β-TeO3: calculated and measured properties

Lattice constant a: calculated: DFT-PBEsol 4.965 Å; DFT-PBE 5.05 Å; DFT-HSE06 4.959 Å; DFT-r2SCAN 4.936 Å | experiment: 4.908 Å (diffraction); 4.901 Å (powder X-ray diffraction); 4.896 Å (diffraction); 4.9 Å (powder X-ray diffraction)
Entropy at 300 K: calculated: DFT-r2SCAN 61.28 J/(K mol TeO3); PET-OMAD-S (machine-learned potential) 71.84 J/(K mol TeO3); DFT-PBEsol 66.64 J/(K mol TeO3) | experiment: 63.48 J/(mol K) (standard entropy, 298 K)
Band gap: calculated: GW (G0W0 from HSE06) 3.84 eV; GW (G0W0 from PBE) 2.77 eV; r2SCAN0+SOC 4.00 eV; mBJ 2.67 eV; optB88-vdW 1.01 eV; AM05+SOC 1.32 eV; GW (G0W0 from r2SCAN) 3.36 eV; r2SCAN+rVV10 2.03 eV; DD-RSH-CAM with spin-orbit coupling 4.16 eV; DFT-PBE 1.16 eV; GW (G0W0 from PBEsol) 2.43 eV; LAK 2.07 eV; DFT (LDA) 1.43 eV; SCAN 1.88 eV | experiment: 3.25 eV (VF3-type rhombohedral (phase I, beta-TeO3), powder); 3.1 eV (optical gap, at an unstated temperature, by diffuse reflectance)